Formula & Symmetry & System & Functional & Remark & Result & experimental value \\
\hline
MgAl$_{10}$O$_{16}$ & R3m, No. 160 & uniaxial strain ε = -1.6% along [1$\bar{1}$00] & GGA-PBEsol & - & computed minimum vertical band gap 4.651 eV & - \\
Rb$_2$SrSn$_2$S$_4$ & C2/m, No. 12 & biaxially strained by -1% in the (001) plane & evGW@r2SCAN & - & computed minimum vertical band gap 2.056 eV & - \\
chalcopyrite AgTlTe$_2$ & - & - & r2SCANh & doubtful: the k-mesh, or the interpolation on it, may be too coarse & computed minimum vertical band gap 0.171 eV & - \\
MgGa2SiN4 & I-42m & at 9 GPa & HSE & - & computed minimum vertical band gap 4.742 eV & - \\
B$_7$P$_2$AsSb$_4$ & R3m, No. 160 & - & GW (G0W0@HSE06) & - & computed minimum vertical band gap 1.600 eV & - \\
As$_2$S$_2$Se & R3m, No. 160 & +1% (0001) biaxial strain, out-of-plane dimension fixed & HSE06+D3 & - & computed minimum vertical band gap 1.236 eV; hole effective mass m$_h$* harmonically averaged over directions 0.509 m0; E(ε) − E(0) 2.057 meV/atom; direction-averaged in-plane stress σ$_{ip}$ (positive for tension) 1.587 GPa & - \\
Li$_7$TaO$_6$ & R3, No. 146 & strained +1.5% in shear between [0001] and [11$\bar{2}$0] & DSH & - & computed minimum vertical band gap 8.004 eV; median optical excitation energy 13.09 eV & - \\
ScGaN$_2$ & Pmm2, No. 25 & at the lattice parameters of ScInN$_2$ & HISS & - & computed minimum vertical band gap 2.446 eV & - \\
Ga$_2$SeTe$_2$ & Cc, No. 9 & -1.5% (010) biaxial strain, out-of-plane dimension fixed & GW (G0W0@r2SCAN) & - & computed minimum vertical band gap 2.098 eV & unstrained Ga2SeTe2 (defect zincblende with ordered vacancy planes, F-43m): band gap 1.22 eV (optical transmission and reflectance) \\
Al$_4$PAsSb$_2$ & Cm, No. 8 & - & r²SCAN & - & computed minimum vertical band gap 1.343 eV & - \\
Al$_3$BP$_3$Sb & Amm2, No. 38 & - & evGW0@PBEsol & - & computed minimum vertical band gap 1.520 eV & - \\
lithia & Fm$\bar{3}$m, No. 225 & (110) slab, 8.1 Å slab & GW (G0W0@PBE) & doubtful & computed minimum vertical band gap 5.873 eV & - \\